DFT results

According to vdW-DF-cx, rhombohedral PtTe (R3̄m) has a density of 11.22 g/cm3, an E_hull (compound itself excluded from the hull) of 52 meV atom⁻¹ and a density of states at the Fermi energy of 0.54 per eV per atom.

According to r2SCAN, tetragonal Pd₅GaAs (P4/mmm) has an average volume per atom of 15.4 Å^3/atom.

According to r2SCAN, monoclinic Li₇Pr₂C (P2/m) (remark: 4f moments left out) has a magnetization M of 0.00 μB per atom.

According to r2SCAN, cubic Li₂Sb (F4̄3m) has a density of 3.64 g/cm3, an E_hull (compound itself excluded from the hull) of 275 meV atom⁻¹, an E_coh per atom of 2.29 eV atom⁻¹ and a density of states at the Fermi energy of 0.52 per eV per atom. Experiment gives Li2Sb (Mg2Ga type, P-62c) a density of 3.79 g/cm³ (directly measured density).

According to PBEsol+D3(BJ), half-Heusler LiAlSi has a frequency of the lowest Γ-point optical mode (negative values denote imaginary frequencies) of 363.5 cm^-1.

At the HSE03 level, tetragonal GaB₂N₂P (I4̄m2) (ε_biax = +3.6% in the (001) plane, all other strains zero) shows a calculated energy band gap of 1.71 eV.

At the PET-MAD-S 1.6+D3(BJ) (machine-learned potential) level, a two-dimensional crystal of monoclinic ordered InSe₀.₅S₀.₅ (P2₁/m) (1L nanosheet) shows a cleavage energy Ecl of 0.43 J m⁻².

According to r2SCAN+rVV10, averaged at 300 K, orthorhombic VOBr (vanadium(III) oxide bromide) (Pmmn) has a direction-averaged hole mass of 6.73 m₀.

At the PBEsol level, rhombohedral sodium azide (at p = 5 GPa) (remark: without LO-TO splitting) shows a highest Γ-point phonon frequency of 2317 cm^-1.

According to r2SCAN+rVV10, Cd2GeS4 (I-42m) has a density of 4.08 g/cm3 and an E_coh per atom of 3.34 eV atom⁻¹.

According to PBEsol, TaP (I41md) (at 2 GPa) has a C44 of 119.1 GPa, a Poisson's ratio (Voigt–Reuss–Hill average) of 0.270, a polycrystalline P-wave velocity of 5.853 km/s, a transverse sound velocity vt of the polycrystalline aggregate of 3.285 km/s and a Debye characteristic temperature from elastic data of 438.1 K.

At the r2SCAN level, monoclinic ZnBe₂O₃ (Cc) shows an average volume per atom of 8.2 Å^3/atom.

According to VASP (HSE06 on PBE+U geometries), Ca in a 30 nm thick Ga₁₉In₁₇N₃₆ layer has a defect energy level relative to the valence band maximum of 0.5124 eV, an electron capture barrier height of 0.267 eV, a log10 of the Shockley–Read–Hall lifetime of -6.31 s and a log₁₀ η_IQE (J = 10 A/cm²) of 1.86 %.

At the r2SCAN level, tetragonal Lu₂Hf₂TaAg₃ (P4/nmm) shows an enthalpy of formation of -0.14 eV atom⁻¹.

At the B3LYP level, cubic barium difluoride (+2.4% uniaxial strain parallel to [001]) shows a calculated Eg^dir of 9.120 eV. In the lab, unstrained BaF2 (Fm-3m) shows a smallest direct gap of 11.0 eV (far-UV reflectance).

At the HSE06 level, monoclinic ordered TiSe₀.₅S₁.₅ (Cm) shows a calculated energy band gap of 0.21 eV.